| Crystal | Space group | Theory | Remark | Result | lab value |
|---|---|---|---|---|---|
| monoclinic PdCo₃O₆ | No. 10 | r²SCAN | - | maximum local moment m_max 2.51 μB; magnetization 0.12 T; energy advantage of parallel spin alignment over the best alternative arrangement -39 meV per magnetic atom | - |
| tetragonal AgCrZr₂ | No. 85 | r²SCAN | - | maximum local moment m_max 2.59 μB; magnetization 0.00 T; Fermi-level spin polarization magnitude 0.00 % | - |
| tetragonal U₂SbTe | No. 123 | r²SCAN | - | maximum local moment m_max 2.83 μB; magnetization 0.00 T; Fermi-level spin polarization magnitude 0.00 %; energy advantage of parallel spin alignment over the best alternative arrangement -41 meV per magnetic atom | - |
| L12 Pt₃Fe | - | GGA-PBEsol | - | maximum local moment m_max 3.24 μB; magnetization 0.00 T; Fermi-level spin polarization magnitude 0.00 %; energy advantage of parallel spin alignment over the best alternative arrangement -104 meV per magnetic atom | ordered moment 3.3 μB (for Fe, neutron diffraction); Fe0.25Pt0.75 (alloy, Fm-3m): saturation moment per atom 0.94 μB (4.2 K, magnetization) |
| Th2Zn17-type Al₂Fe₁₅Sm₂ | No. 166 | r²SCAN | 4f moments left out | maximum local moment m_max 2.81 μB; magnetization 1.59 T; Fermi-level spin polarization magnitude 51 %; energy advantage of parallel spin alignment over the best alternative arrangement 104 meV per magnetic atom | - |
| LiMn3N | Pm-3m | r²SCAN | - | maximum local moment m_max 3.24 μB; magnetization 0.00 T; Fermi-level spin polarization magnitude 0.00 %; energy advantage of parallel spin alignment over the best alternative arrangement -38 meV per magnetic atom | - |
| orthorhombic Mn₂CsSbBr₂ | No. 63 | r²SCAN | - | maximum local moment m_max 4.18 μB; magnetization 0.00 T; energy advantage of parallel spin alignment over the best alternative arrangement -284.2 meV per magnetic atom | - |
| CoHf29N40 | C2/m | r²SCAN | - | maximum local moment m_max 2.12 μB; magnetization 0.00 T; energy advantage of parallel spin alignment over the best alternative arrangement -10 meV per magnetic atom | - |
| rhombohedral IrAc₆O₁₂ | No. 148 | r²SCAN | - | maximum local moment m_max 1.22 μB; magnetization 0.00 T; energy advantage of parallel spin alignment over the best alternative arrangement -2 meV per magnetic atom | - |
| orthorhombic PtCuGe₂O₇ | No. 65 | r2SCAN+U | - | maximum local moment m_max 0.60 μB; magnetization 0.00 T; energy advantage of parallel spin alignment over the best alternative arrangement -77 meV per magnetic atom | - |
| cubic Ti₁₅CrPb₁₆O₄₈ | No. 225 | GGA-PBEsol | - | maximum local moment m_max 1.51 μB; magnetization 0.02 T; Fermi-level spin polarization magnitude 100 %; energy advantage of parallel spin alignment over the best alternative arrangement 4 meV per magnetic atom | - |
| FeF3 | I4/mcm | r2SCAN+U | - | maximum local moment m_max 4.08 μB; magnetization 0.00 T; energy advantage of parallel spin alignment over the best alternative arrangement -161.9 meV per magnetic atom | FeF3 (Fd-3m): ordered moment 3.32 μB (for Fe, by neutron scattering); FeF3 (R-3c): saturation magnetisation 0.00402 T (300 K, weak ferromagnetic moment) |
| monoclinic VHf₇Zn₁₆O₃₂ | No. 12 | r2SCANh | the magnetic order is undecided | maximum local moment m_max 0.82 μB; magnetization 0.02 T | - |
| tetragonal VZrGe | No. 139 | r2SCAN+rVV10 | - | maximum local moment m_max 1.20 μB; magnetization 0.00 T; Fermi-level spin polarization magnitude 0.00 %; energy advantage of parallel spin alignment over the best alternative arrangement -41 meV per magnetic atom | - |
| orthorhombic Sc₆SbSe₄ | No. 63 | r2SCAN+rVV10 | - | maximum local moment m_max 0.07 μB; magnetization 0.02 T; Fermi-level spin polarization magnitude 7 % | - |
| tetragonal Ga₂RuTi₃Ge₃ | No. 113 | r²SCAN | the magnetic order is undecided | maximum local moment m_max 0.38 μB; magnetization 0.05 T; Fermi-level spin polarization magnitude 15 %; energy advantage of parallel spin alignment over the best alternative arrangement 1 meV per magnetic atom | - |